Computed values

a dielectric-dependent hybrid+SOC predicts that β-Al0.75Ga1.25O3/β-Al1.25In0.25Ga0.5O3 on β-Al0.75Ga1.25O3(−201) (remark: this method failed a lab check: barrier for holes) has a valence band discontinuity ΔE_v (positive if higher in β-Al0.75Ga1.25O3) of -0.048 eV.
r2SCAN+SOC gives negative charge carriers (e⁻) in CuScSb2S5 (space group Cmc21) (remark: The undoped crystal's own electrons and holes change the coefficient by 10 μV/K or more up to 10¹⁸ per cm³ at 900 K, and the second set's often at heavier doping and lower temperature too. Those values hang on the gap, and on giving electrons and holes the same relaxation time. r2SCAN usually makes a gap too narrow. HSE06 gives these bands a gap of 1.53 eV) a peak τ-scaled power factor σS²/τ at 300 K under the constraint abs(S) ≥ 100 μV K⁻¹ of 3.3 ×10¹⁰ W/(m K² s) and a peak τ-scaled power factor σS²/τ at 600 K under the constraint abs(S) ≥ 100 μV K⁻¹ of 16 ×10¹⁰ W/(m K² s).
DSH gives Al2BAs3 (space group I-4m2) ((001) in-plane biaxial strain of -0.75%) a theoretical direct band gap of 1.665 eV.
DFT-HSE06 gives MgMnGe2O6 (space group C2/c) a theoretical direct band gap of 3.12 eV.
r2SCAN with HSE06 band edges gives C on N's site in Ba3P6O6N8 (space group P-3) (site 2d at 1/3 2/3 0.57) (remark: further charges may be stable) a ZPL position for electron capture by a center of charge 0 of 4.61 eV, an average phonon energy for electron capture in charge state 0 of 94 meV and a vertical emission energy for radiative electron capture by the 0 state of 3.55 eV.
DFT-r2SCAN predicts that Pt4Cu5 (space group I4/mmm) (remark: metallic, and in good metals electrons carry most of the heat) has a B/G ratio of 3.27, a v_l of 4.40 km s⁻¹, a transverse wave speed c_T of 2.05 km s⁻¹, a Debye velocity of 2.31 km s⁻¹, a Debye temperature θ_D of 291 K and a κ_min of 0.84 W/m-K.
DFT-r2SCAN predicts that CaSc3Ga4 (space group P4/mmm) has a principal EFG component V_zz at the Ca site of -0.09 ×10²¹ V/m², a (V_xx − V_yy)/V_zz at the Ca site of 0.00, a Ca NQCC (absolute value) of 0.092 MHz, a highest nuclear quadrupole resonance frequency of calcium of 0.020 MHz, a principal EFG component V_zz at the Ga site of -0.42 ×10²¹ V/m² and a (V_xx − V_yy)/V_zz at the Ga site of 0.42.
r2SCAN+rVV10 predicts that La3CuGaSe7 (space group P63) has a Cu NQCC (absolute value) of 21.0 MHz, a highest nuclear quadrupole resonance frequency of copper of 10.5 MHz, a principal EFG component V_zz at the Ga site of -0.67 ×10²¹ V/m², a (V_xx − V_yy)/V_zz at the Ga site of 0.00, a Ga NQCC (absolute value) of 2.77 MHz and a highest nuclear quadrupole resonance frequency of gallium of 1.39 MHz.
DFT-r2SCAN gives a dilute W impurity in Sc8WIn23 (space group P4/mmm) a dopant solution energy of 1.71 eV, a dopant ΔH_sol at saturation of 1.71 eV, an impurity relaxation volume Ω_rel of -16.1 Å³ and a vacancy–solute binding energy E_b of -0.29 eV.
DFT-r2SCAN gives YInS3 (space group R-3) an elastic modulus c11 of 121 GPa, an elastic modulus c12 of 68.2 GPa, an elastic modulus c13 of 56.5 GPa, an elastic modulus c33 of 110 GPa, an elastic modulus c44 of 29.4 GPa and an elastic modulus c14 of 0.7 GPa.
r2SCAN+U predicts that SrCoNpO5 (space group C2/c) has an E_f of -2.80 eV per atom.
r2SCAN+SOC gives negative charge carriers (e⁻) in SrHg2Sn2 (space group C2/m) (remark: The undoped crystal's own electrons and holes change the coefficient by 10 μV/K or more up to 10²¹ per cm³ at 300 K, up to 10²¹ at 600 K and up to 10²¹ at 900 K, and the second set's often at heavier doping and lower temperature too. Those values hang on the overlap, and on giving electrons and holes the same relaxation time. r2SCAN can close a real gap) a maximum PF/τ at 300 K of 0.16 ×10¹⁰ W/(m K² s), a maximum PF/τ at 600 K of 0.93 ×10¹⁰ W/(m K² s) and a maximum PF/τ at 900 K of 2.1 ×10¹⁰ W/(m K² s).
DFT-r2SCAN gives BaNdZn3GaO7 (space group P63mc) (remark: 4f levels left out) a ∂E_g/∂p of 22.7 meV/GPa, a theoretical volumetric deformation potential of the energy gap of -2.79 eV, a theoretical direct band gap deformation potential ∂E_g,dir/∂ln V of -2.79 eV and an inverse volume compressibility of 123 GPa.
DFT-r2SCAN predicts that Ag2InGaS4 (space group I-4) has a c_V(298 K) of 0.347 J/g·K.
DFT-r2SCAN gives CaAu3In2 (space group P6/mmm) an imaginary part of the interband dielectric function at 0.5 eV of 68, an imaginary part of the interband dielectric function at 0.75 eV of 81, an imaginary part of the interband dielectric function at 1 eV of 33, an imaginary part of the interband dielectric function at 1.25 eV of 17, an imaginary part of the interband dielectric function at 1.5 eV of 15 and an imaginary part of the interband dielectric function at 2 eV of 13.
r2SCAN+rVV10 predicts that Tl2Sc2TeS6 (space group C2/m) has a centroid of the Tl-projected phonon DOS of 42 1/cm, a centroid of the Sc-projected phonon DOS of 204 1/cm, a centroid of the Te-projected phonon DOS of 120 1/cm and a centroid of the S-projected phonon DOS of 215 1/cm.
HSE06+SOC predicts that p-type conduction in Y3Si6N11 (space group P4bm) has a thermoelectric power (TEP) at 600 K with doping of 1e+18 per cubic centimetre of 654 μV/K, a thermoelectric power (TEP) at 600 K with doping of 1e+19 per cubic centimetre of 456 μV/K, a thermoelectric power (TEP) at 600 K with doping of 1e+20 per cubic centimetre of 261 μV/K and a thermoelectric power (TEP) at 600 K with doping of 1e+21 per cubic centimetre of 84 μV/K.
DFT-HSE06 gives negative charge carriers (e⁻) in half-Heusler HoNiBi a thermoelectric power (TEP) at 900 K with doping of 1e+18 per cubic centimetre of 31 μV/K, a thermoelectric power (TEP) at 900 K with doping of 1e+19 per cubic centimetre of -29 μV/K, a thermoelectric power (TEP) at 900 K with doping of 1e+20 per cubic centimetre of -250 μV/K and a thermoelectric power (TEP) at 900 K with doping of 1e+21 per cubic centimetre of -118 μV/K.
DFT-r2SCAN predicts that LiPt (space group P-6m2) has an electronic density of states at the Fermi level N(E_F) of 0.28 per eV per atom.
PET-OMat-S (machine-learned potential) gives Mg2In (space group Immm) a lowest optical-branch frequency at the BZ center (negative for an imaginary mode) of 93.74 1/cm.
r2SCAN+rVV10 gives Ag5InSb (space group P4/mmm) an E_f of 0.06 eV per atom.
DFT-r2SCAN predicts that Mg6Sn2Ge (space group Immm) has a mean net atomic charge of Mg from Bader analysis of 1.53 e, a mean net atomic charge of Sn from Bader analysis of -3.03 e and a mean net atomic charge of Ge from Bader analysis of -3.09 e.
DFT-r2SCAN gives Sc4MgGa3 (space group R-3m) an electronic density of states at the Fermi level N(E_F) of 0.51 per eV per atom.
DFT-PBEsol predicts that ScNiAl (space group P63/mmc) has a lowest optical-branch frequency at the BZ center (negative for an imaginary mode) of 86.77 1/cm.
r2SCAN+U predicts that NaCuO2 (space group Cmcm) has a mean atomic volume of 12.9 Å^3/atom. As measured, NaCuO2 (C2/m) has a volume of 11.45 Å³/atom (diffraction).
DFT-r2SCAN gives EuHg3 (space group P63/mmc) an incompressibility of 42 GPa.
r2SCAN with HSE06 band edges predicts that O vacancy in rock-salt BaO (space group Fm-3m) (in the growth that favours it most) (remark: further charges may be stable) has a formation energy (E_F = E_g/2) of -1.52 eV.
DFT-r2SCAN predicts that SrLaPd2P2 (space group P63/mmc) has a Pd–P nearest-neighbor distance of 2.43 Å, a La–P nearest-neighbor distance of 3.18 Å and a Sr–Pd nearest-neighbor distance of 3.26 Å.
DFT-r2SCAN gives La2Pd2GeBi (space group P-6m2) a λ_dip (reflectance) of 560 nm and a reflectance R(λ_dip) of 33 %.
DFT-r2SCAN gives Y2NbRh5Zn2 (space group P4/mbm) an average Bader volume per Y atom of 14.2 Å³, an average Bader volume per Nb atom of 13.8 Å³, an average Bader volume per Rh atom of 20.2 Å³ and an average Bader volume per Zn atom of 11.9 Å³.
r2SCAN+rVV10 gives Ba2CuAsO (space group P21/m) a ∂E_g/∂p of -11.4 meV/GPa, a theoretical volumetric deformation potential of the energy gap of 0.64 eV, a theoretical direct band gap deformation potential ∂E_g,dir/∂ln V of 0.64 eV and an inverse volume compressibility of 55.8 GPa.
DFT-r2SCAN predicts that VMoPt2 (space group Cmmm) has a Drude plasma energy ħΩ_p of 4.38 eV, an rms electron group velocity at E_F of 3.71 ×10⁵ m/s, a ρ_0 × λ of 11.4 ×10⁻¹⁶ Ω m², a smallest principal plasma frequency of 4.13 eV, a highest plasma frequency ω_p in any direction of 4.65 eV and a best-axis ρλ of 9.64 ×10⁻¹⁶ Ω m².